Computed values

Calculations on CrCuIn2S4 (space group No. 38) with HSEsol yield a magnetic moment per atom of 0.62 μB per atom.

With r2SCAN with HSE06 band edges, we obtain for a substitutional N impurity at the O site in BeZn3O4 (space group No. 31) (4b lattice site, (x, y, z) = (0.22, 0.68, 0.6), growth limit where this defect forms most easily) a defect formation energy at mid-gap of 2.68 eV.

Calculations on K2Cu2S3O12 (space group No. 19) with r2SCAN+U yield a volume per atom of 14.2 Å^3/atom. When K2Cu2S3O12 (P212121) is measured, the volume is 14.09 Å³/atom (293 K, diffraction).

Calculations on PtCuSr3O6 (space group No. 15) (300 K) with r2SCAN meta-GGA yield a size of cubic forces relative to harmonic forces in per cent for classical thermal motion of 16, a percent of heat-carrying phonon scattering due to four-phonon processes of 5 and a percentage contribution of tunneling to thermal conductivity of 7.

Calculations on a neutral vacancy on the Zn sublattice in ordered Cd0.2Zn0.8Se (space group No. 119) with r2SCAN+rVV10 yield a net magnetic moment of the vacancy supercell relative to the pristine supercell of 0.00 Bohr magnetons.

With r2SCAN meta-GGA, we obtain for SrMo2O4 (space group P4/mmm) an enthalpy of formation of -2.29 eV atom⁻¹.

With DFT (PBEsol), we obtain for Rh2MnIn (space group P4/mmm) (spins up-up-down) an average distance from each atom to its closest neighbor of 2.649 Å.

Calculations on a TaN(11-20) [P-6m2] contact to ZnO(11-20) with r2SCAN+rVV10 with HSE06 band edges (remark: this method failed a lab check: a barrier's change between two metals on one substrate) yield an electron Schottky barrier of -0.05 eV and a hole Schottky barrier of 2.57 eV.